r2SCAN gives LuMg<sub>2</sub>TaO<sub>6</sub> (No. 146) an ε<sub>elec</sub> from r2SCAN of 3.88.
a calculation of effective masses (r2SCAN on HSE06's structure, without spin-orbit coupling) gives CdInPS (No. 31) an average hole effective mass of 0.39 m0, a DOS effective mass of electrons m<sub>de</sub> of 0.11 m0, a minimum directional electron effective mass of 0.12 m0, a m*<sub>e</sub> along the heaviest axis of 0.12 m0, a vertical energy gap from the conduction band edge to the next band up of 1.53 eV and a density of states effective mass of holes m<sub>dh</sub> of 1.22 m0.
LAK gives SnSi<sub>5</sub> (No. 119) a formation energy per atom of 0.12 eV/atom.
LDA predicts that rock-salt ScN (No. 225) (at 3 GPa) has an average volume per atom of 10.7 Å³ per atom. Measurements on ScN (Fm-3m) at ambient pressure find a volume of 11.46 Å³/atom (diffraction).